Calculated properties

[SevenNet-0+D3(BJ) (machine-learned potential)] CdInAsTe (R3m) (remark: without LO-TO splitting): highest zone-center phonon = 193 cm-1
[PET-OMat-S (machine-learned potential)] Al2Ni7 (No. 164) (remark: without LO-TO splitting): highest zone-center phonon = 331 cm-1
[DFT-HSE06] Mg2ScPd2 (C2/m), +1.6% uniaxial strain along [001], other dimensions held (remark: without LO-TO splitting): highest zone-center phonon = 264 cm-1
[DFT-r2SCAN] Cu2YF6 (No. 12) (remark: without LO-TO splitting): highest zone-center phonon = 468 cm-1
[DFT-r2SCAN] Y2Si4CN6 (No. 14) (remark: without LO-TO splitting): highest zone-center phonon = 1019 cm-1
[DFT-PBEsol] PtSrSeO6 (No. 149) (remark: without LO-TO splitting): highest zone-center phonon = 692 cm-1
[DFT-PBEsol] ordered Mg0.25Cd0.75Te (No. 156) (remark: without LO-TO splitting): highest zone-center phonon = 256 cm-1
[DFT-PBEsol] Ga2Ir2YMg (No. 164), -2% biaxial strain in the (0001) plane (remark: without LO-TO splitting): highest zone-center phonon = 326 cm-1
[r2SCAN+rVV10] tetragonal K2SnCl6 (P4/mnc) (remark: has imaginary modes; without LO-TO splitting): highest zone-center phonon = 315 cm-1 [measured: K2SnCl6 (Fm-3m): highest zone-centre phonon = 322 cm⁻¹ (powder, Raman spectroscopy)]
[DFT-r2SCAN] PtRu (No. 123), +2.25% shear strain between [100] and [001] (remark: without LO-TO splitting): highest zone-center phonon = 209 cm-1
[PET-OMat-S (machine-learned potential)] In4Pt (No. 221) (remark: without LO-TO splitting): highest zone-center phonon = 220 cm-1
[MACE-MPA-0+D3(BJ) (machine-learned potential)] Bi2Sr2BaO6 (No. 139) (remark: without LO-TO splitting): highest zone-center phonon = 624 cm-1